Calculated properties

| formula | symmetry | system | expt. | theory | E$_f$ [eV atom⁻¹] |
|---|---|---|---|---|---|
| Zr$_2$Ir$_2$PbBi | P$\bar{4}$m2 | - | - | r2SCAN | -0.66 |
| TiSiC2 | P-4m2 | - | - | PBE | -0.07 |
| CsAlTiO4 | Pna21 | - | - | r2SCAN | -3.07 |
| tulameenite (FePt$_2$Cu) | - | - | - | r²SCAN+rVV10 | -0.30 |
| BaNiIn$_2$ | Cmcm | - | - | r2SCAN | -0.35 |
| Ge2(BO3)I | P321 | - | - | r²SCAN+rVV10 | -1.47 |
| SrMg$_2$As$_2$ | P$\bar{3}$m1 | without spin polarization | - | r2SCAN | -1.16 |
| Rb$_2$TlPb$_3$F$_9$ | P31m | - | - | PBEsol | -2.32 |
| ThRuC$_2$ | Amm2 | - | - | r2SCAN | -0.29 |
| ZrCuSi2 | Imm2 | no spin | - | r2SCAN | -0.48 |
| NaMo$_6$S$_8$ | R$\bar{3}$ | - | - | r2SCAN | -0.89 |
| GeTc$_2$O$_6$ | P$\bar{3}$1m | - | - | r2SCAN | -1.66 |
| PdCrO$_4$ | Pmn2$_1$ | - | - | r2SCAN | -1.25 |
| KBa$_2$NPo | Cmcm | - | - | r2SCAN | -1.02 |
| VNi2Be | Fm-3m | no spin | - | r2SCAN | -0.21 |
| BaAlSn | P6$_3$/mmc | - | - | r2SCAN | -0.57 |
| Li2HgGeTe4 | I-42m | - | - | r²SCAN+rVV10 | -0.40 |
| K$_3$Nb$_5$O$_{10}$ | C2 | - | - | r2SCAN | -2.57 |
| Ga | R$\bar{3}$m | - | - | r2SCAN | 0.10 |
| ZrMoN$_2$ | P$\bar{6}$m2 | - | - | r2SCAN | -1.00 |
| Li$_3$Cd$_2$InS$_4$ | P$\bar{3}$m1 | - | - | HSE06 | -0.91 |
| AgSeS | Pmn2$_1$ | - | - | r2SCAN | -0.07 |
| Ce3GeSi5 | P-62m | - | - | PBE | -0.63 |
| La2SeS2 | P-3m1 | - | - | r2SCAN | -2.45 |
| KAgFe$_2$Te$_4$ | P2 | - | - | r²SCAN+rVV10 | -0.31 |
| Ni$_3$S$_2$ | R32 | - | formation enthalpy -216 kJ/mol (at 298 K, by oxide-melt solution calorimetry) | PBE | -0.38 |
| Ta3Ni2SiC | Fd-3m | - | - | r2SCAN | -0.63 |
| BaMg$_2$P$_2$ | P$\bar{3}$m1 | - | - | r²SCAN+rVV10 | -1.13 |
| GdScF$_6$ | Fm$\bar{3}$m | - | - | r2SCAN | -4.26 |
| KScTi2O6 | Pc | - | - | r²SCAN+U | -3.22 |
| UNiSbN | P4/nmm | - | - | r²SCAN+rVV10 | -0.97 |
| U$_4$ZrC$_3$ | R$\bar{3}$m | - | - | r2SCAN | -0.44 |